We ran GGA-PBEsol on Ba₄CuNiF₁₂ (space group C2/m, #12) (remark: doubtful) and found that its volume per atom is 14.7 Å3/atom. We ran HSE on In₂O₃ (space group C2/m, #12) and found that its calculated smallest direct gap is 2.60 eV and its calculated SOC-corrected band gap is 2.52 eV. When In2O3 (cubic bixbyite, Ia-3) is measured, the band gap is 2.7 eV (single crystal, photoemission) and the band gap is 2.9 eV. We ran r²SCAN on Gd2Mo3O12 (space group P-421m) and found that its frequency of the softest optical mode at the Brillouin-zone center is 36 cm⁻¹. We ran HSE on Heusler ScCu₂In (space group Fm3̄m, #225) (+2% biaxial strain in the (001) plane, other dimensions held) (remark: without LO-TO splitting) and found that its highest-frequency Γ mode without LO–TO splitting is 221 cm⁻¹. We ran r2SCAN and r2SCAN+rVV10 on olivine-type Li₂ZnI₄ and found that its optical dielectric constant is 3.98, its ε_ionic is 4.75, its refractive index is 2.00, its n_max − n_min is 0.055, its R (below E_g) is 0.110 and its electronic part of the polarisability (α_el) is 25.8 Å³ per formula unit. We ran r²SCAN on InAsO4·H2O (space group P-1) and found that its rms vibrational amplitude of indium along a single axis at T = 298 K is 0.080 Å, its rms vibrational amplitude of hydrogen along a single axis at T = 298 K is 0.176 Å, its rms vibrational amplitude of arsenic along a single axis at T = 298 K is 0.074 Å and its rms vibrational amplitude of oxygen along a single axis at T = 298 K is 0.105 Å. When the Cu interstitial in ZnBr₂ (space group I4₁/acd, #142) is calculated with r2SCAN+rVV10 with HSE06 band edges, the charge-state transition level (−/+) referenced to the VBM is 3.54 eV. We ran r²SCAN on CuAu₂Zn₆ (space group Immm, #71) and found that its resistivity–mean free path product along the worst axis is 11.0 ×10⁻¹⁶ Ω m². When a defect pair of a Mg-on-Sc substitution and a N-on-O substitution in C-type Sc₂O₃ is calculated with PBE0 (remark: Mg_Sc–N_O(+4) can rearrange into a lower defect; the host may rearrange around Mg_Sc–N_O(+4)), the pair binding energy (Mg_Sc⁰ + N_O⁴⁺ → (Mg_Sc–N_O)⁴⁺, energy released on pairing) is 1.53 eV. We ran r2SCAN+rVV10 with HSE06 band edges on Cd on S's site in CdS (space group P63mc) (site 2b at 1/3 2/3 0.44, in the growth that favours it most) and found that its defect formation energy at mid-gap is 1.48 eV. We ran r²SCAN on SrSc₂S₄ (space group Pnma, #62) and found that its static k value is 16.8. When Na₂LiP₃O₉·4H₂O (space group P1̄, #2) is calculated with r²SCAN, the energy above the hull (EAH) is 26 meV per atom, the energy of cohesion is 4.38 eV/atom and the density is 2.11 g cm⁻³. When NbVCo (space group Imma, #74) is calculated with r2SCAN with spin–orbit coupling, the orbital moment μ_L of Co for b-axis magnetisation is 0.038 μ_B. We ran r2SCAN+rVV10 with HSE06 band edges on an O-on-As substitution in Sr₃As₄ (space group Fdd2, #43) (site 16b at 0.09 0.33 0.48, in the growth that favours it most) (remark: further charges may be stable) and found that its defect formation energy at mid-gap is 1.72 eV. We ran r²SCAN on Ca₅Ge₂As₆ (space group Pbam, #55) and found that its nearest-neighbour Ge–As distance is 2.43 Å and its nearest-neighbour Ca–As distance is 2.93 Å. We ran r²SCAN on LaAl2 (space group P63/mmc) and found that its orbital-resolved DOS at E_F for La 5d (eV⁻¹ per La atom) is 1.02, its orbital-resolved DOS at E_F for La 4f (eV⁻¹ per La atom) is 0.13 and its orbital-resolved DOS at E_F for Al 3p (eV⁻¹ per Al atom) is 0.41. When Ca₃Cu₄Sb₄ (space group P3̄m1, #164) is calculated with r²SCAN, the density of states at the Fermi level is 0.30 per eV per atom. When BaCu₂As₂ (space group I4/mmm, #139) is calculated with r²SCAN, the (1/ρ)(dρ/dT) at 300 K is 0.34 % per K, the volume resistivity at 77 K is 11 micro-ohm cm, the 8 nm wire resistivity at 300 K along the best of three axes is 52 micro-ohm cm, the current-weighted MFP at 300 K is 3.9 nm, the Drude momentum relaxation time at 300 K is 5.3 fs and the κ_e (Wiedemann–Franz, 300 K) is 15 W/(m·K). We ran r²SCAN on Mg₂Pt₉Cu (space group P4/mmm, #123) and found that its imaginary part of the interband dielectric function at 0.5 eV is 73, its imaginary part of the interband dielectric function at 0.75 eV is 56, its imaginary part of the interband dielectric function at 1 eV is 58, its imaginary part of the interband dielectric function at 1.25 eV is 37, its imaginary part of the interband dielectric function at 1.5 eV is 29 and its imaginary part of the interband dielectric function at 2 eV is 20. When Hf₁₅ReC₁₆ (space group Im3̄m, #229) is calculated with r²SCAN, the ΔH_f is -0.97 eV/atom. We ran r2SCAN+rVV10 shifted to the HSE06 gap on RbC₄O₃SF₉ (space group P2₁/c, #14) and found that its n(589 nm, E ⊥ ab) is 1.47, its refractive index n_b at 589 nm is 1.48 and its n_a(589 nm) is 1.50. We ran r²SCAN on Rh₂PtZn₃ (space group P3̄m1, #164) and found that its density of states at the Fermi level with spin-orbit coupling is 0.35 per eV per atom and its cohesive energy per atom with spin-orbit coupling (SOC) is 3.87 eV/atom. When the (001) surface of BiTa8Nb7O40 (space group Cm) is calculated with r²SCAN, the surface energy is 0.80 J/m^2. When Gd₅Ge₃C (space group P6₃/mcm, #193) is calculated with r²SCAN, the gadolinium 5d occupation number per atom is 2.0, the gadolinium 4f occupation number per atom is 7.0, the occupied Gd 4f band center relative to the Fermi level is -4.86 eV, the germanium 4s occupation number per atom is 1.4, the occupied Ge 4s band center relative to the Fermi level is -7.85 eV and the germanium 4p occupation number per atom is 3.1. When Co₉Ge₄H₂ (space group Fmm2, #42) is calculated with r²SCAN, the density is 8.46 g cm⁻³, the formation energy with respect to competing phases is 192 meV per atom, the energy of cohesion is 4.05 eV/atom and the density of states at the Fermi level is 0.46 per eV per atom. When Pt₃Sn(111) on B-type pentoxide-type Ta₂O₅(110) is calculated with r2SCAN+rVV10 (remark: this method failed a lab check: a work of adhesion's change between two substrates), the separation work is 1.02 J/m^2, the work of adhesion (limited to the metal's work of cohesion) is 1.02 J/m^2 and the wetting angle is 114 deg. We ran r2SCAN+U+rVV10 on C₄H₆CoO₆ (space group P2₁/c, #14) and found that its ⟨μ_spin(Co)⟩ including induced moments is 3 μ_B. We ran r²SCAN on Ca₂MgCu₃Sn₄ (space group P4̄m2, #115) and found that its density of states at the Fermi level is 0.38 per eV per atom. We ran GGA-PBEsol on BaPb₂N₂ (space group P3̄m1, #164) (on the lattice of BaCd2N2) and found that its softest optical mode frequency at q = 0 (negative if unstable) is 94.07 cm⁻¹. We ran r2SCAN+rVV10 on BaLa2In2Se7 (space group Pbam) and found that its barium 5p occupation number per atom is 6.0, its Ba 5p-band center vs. VBM (occupied states) is -12.90 eV, its lanthanum 5d occupation number per atom is 1.7, its lanthanum 4f occupation number per atom is 0.2, its La 4f-band center vs. VBM (occupied states) is -1.45 eV and its indium 5s occupation number per atom is 1.0. We ran r²SCAN on Cu₆WSiS₈ (space group P6₃mc, #186) and found that its Cu-projected ⟨ω_ph⟩ is 131 cm⁻¹, its W-projected ⟨ω_ph⟩ is 168 cm⁻¹, its Si-projected ⟨ω_ph⟩ is 371 cm⁻¹ and its S-projected ⟨ω_ph⟩ is 285 cm⁻¹. We ran r²SCAN on GaVO₄ (space group Pc, #7) and found that its optical dielectric constant is 2.83, its frequency of the softest optical mode at the Brillouin-zone center is 60 cm⁻¹, its highest Γ-point phonon frequency including LO–TO splitting is 1025 cm⁻¹ and its mean polar phonon frequency is 189 cm⁻¹.